First-principles data

With PBEsol, we obtain for Cu5Pt7 in P3m1 an atomic volume of 13.8 Å³/atom.
With r2SCAN, we obtain for HfNb2Ge in Cmcm an atomic volume of 18.2 Å³/atom.
With r2SCAN, we obtain for Zr4InC3 in P63/mmc an atomic volume of 15.8 Å³/atom.
With PBEsol, we obtain for SnGe6Se3S2Te2 in Imm2 (2 GPa) an atomic volume of 22.3 Å³/atom.
Calculations on GeTeS4 in P2/m with r2SCAN+D3(BJ) yield an atomic volume of 22.1 Å³/atom.
With r2SCAN, we obtain for Dy6Ni2Si in Immm an atomic volume of 23.9 Å³/atom.
With r2SCAN+rVV10, we obtain for LaBi2 in C2/m an atomic volume of 32.0 Å³/atom.
Calculations on BiMo2O7(O3) in P21/m with r2SCAN+rVV10 yield an atomic volume of 14.1 Å³/atom. Experimentally, BiMo2O7(O3) (P21/m) has a volume of 14.95 Å³/atom (diffraction).
Calculations on Be4Si2PN7 in C2 with r2SCAN yield an atomic volume of 8.1 Å³/atom.
With GFN1-xTB (tight binding), we obtain for B4As3P in P-43m an atomic volume of 12.8 Å³/atom.
Calculations on NbRhSn in F-43m (-0.75% uniaxial strain along [111]) with PBEsol yield an atomic volume of 19.1 Å³/atom. In experiments on unstrained NbRhSn (F-43m), the volume is 19.21 Å³/atom (diffraction).
With MACE-MPA-0 (machine-learned potential), we obtain for TaRhCu2Ni2 in Imm2 an atomic volume of 12.6 Å³/atom.